Calculated properties

crystal	space group	system	measured	method	remark	result
Y12Ru2Cu2Ag3	Immm	-	-	r2SCAN meta-GGA	-	crystallographic density Dx 5.85 g/cm3; energy relative to the most stable decomposition products 80 meV atom⁻¹; cohesive energy of the solid 4.33 eV/atom; Fermi-level density of states 0.95 per eV per atom
As	No. 156	-	As (R-3m): cohesive energy 3 eV per atom; As (rhombohedral, R-3m): density 5780 kg/m³	r²SCAN+rVV10	-	crystallographic density Dx 4.95 g/cm3; energy relative to the most stable decomposition products 110 meV atom⁻¹; cohesive energy of the solid 2.95 eV/atom; Fermi-level density of states 0.25 per eV per atom
InB3N4	P-43m	-	-	GFN1-xTB (tight binding)	-	lowest zone-center optical phonon frequency (negative if imaginary) 252.1 cm⁻¹
LaCo2B2	No. 139	uniaxially strained by +3% along [001], zero transverse strain	unstrained LaCo2B2 (I4/mmm): resistivity 70 μΩ cm (polycrystal, 300 K, DC four-probe)	DFT (PBEsol)	-	lowest zone-center optical phonon frequency (negative if imaginary) 116.2 cm⁻¹; phonon-limited basal-plane resistivity at 300 K 26.51 μΩ·cm; 300 K lattice-scattering resistivity along c 18.33 μΩ·cm; e-ph coupling constant 0.338; mean free path of electrons at 300 K 6.728 nm
Rh5Ga3	No. 55	-	-	DFT (PBE)	-	formation enthalpy -0.51 eV/atom
KVSe2 (001) surface	No. 15	d_slab = 10.4 Å	-	optB88-vdW	-	surface formation energy 0.79 J m-2
RuRhNiAl3	P4mm	-	-	PET-OMAD-S (machine-learned potential)	-	second-order elastic constant C44 109.3 GPa; VRH Poisson's ratio 0.267; longitudinal wave speed cL in a polycrystal 6.500 km/s; S-wave velocity of the polycrystalline material 3.666 km/s; Debye temperature from elastic wave velocities 520.6 K
RbLa(CN2)2	No. 166	-	-	r²SCAN+rVV10	-	crystallographic density Dx 3.38 g/cm3; energy relative to the most stable decomposition products 76 meV atom⁻¹; cohesive energy of the solid 5.72 eV/atom
Sc3AlO	P63/mmc	-	-	r²SCAN+rVV10	-	formation enthalpy -1.59 eV/atom
ZrIn	No. 129	-	-	DFT (PBEsol)	-	formation enthalpy -0.15 eV/atom
Na2BaTiS4	No. 122	-	-	DFT (PBEsol)	-	formation enthalpy -1.55 eV/atom
Mo3Si4N9	No. 187	-	-	DFT (PBE)	-	crystallographic density Dx 4.84 g/cm3; energy relative to the most stable decomposition products 16 meV atom⁻¹; cohesive energy of the solid 6.13 eV/atom; Fermi-level density of states 0.08 per eV per atom
wurtzite MgTe (10-10) surface	No. 186	d_slab = 8.0 Å	-	DFT-LDA	doubtful: it includes the strain energy of another functional's geometry	surface formation energy 0.41 J m-2
CSi3	No. 115	-	-	GFN1-xTB (tight binding)	-	volume per atom 16.0 Å^3/atom
La2Y2OsBr4	No. 15	temperature: 300	-	Boltzmann equation in PET-OMat, on a structure that the potential relaxed and DFT didn't	-	relative coherence contribution to the lattice thermal conductivity at 300 K (BTE, machine-learned potential) 31 %; relative contribution of four-phonon processes to the scattering of heat-carrying modes at 300 K, from the Boltzmann transport equation with a machine-learned potential 14 %; phonon MFP at 50% of cumulative κL at 300 K from the Boltzmann transport equation with an MLIP 5.9 nm
Li6PBi	No. 187	+1.5% biaxial strain parallel to (0001)	-	PET-OMAD-S (machine-learned potential)	-	volume per atom 17.9 Å^3/atom
Cs2SnI6	No. 225	-	-	DFT (PBE)	-	formation enthalpy -0.93 eV/atom
Ca2MnAs2	No. 72	-	-	DFT (PBE)	-	magnetic moment 0.00 μB/atom
CoTe2	Pnnm	-	-	anisotropic Eliashberg theory in PBEsol	-	anisotropic Eliashberg Tc 0.3 K
BaPaTaO6	No. 216	-	-	r2SCAN meta-GGA	-	volume per atom 16.1 Å^3/atom
Sr3La2Al2O8(O2)	No. 139	-	-	r2SCAN meta-GGA	-	formation enthalpy -3.18 eV/atom
CoMnS2	I-42d	-	-	r2SCAN meta-GGA	-	computed band gap 0.80 eV
FeNbO4	C2/m	-	-	r²SCAN+U	-	highest magnetic moment on any atom 3.93 μ_B; Js 0.00 T; energy gain of the FM state over the most stable alternative spin configuration -86 meV per magnetic atom
KLi2AlH6	No. 139	-	-	r2SCAN meta-GGA	-	crystallographic density Dx 1.12 g/cm3; cohesive energy of the solid 2.41 eV/atom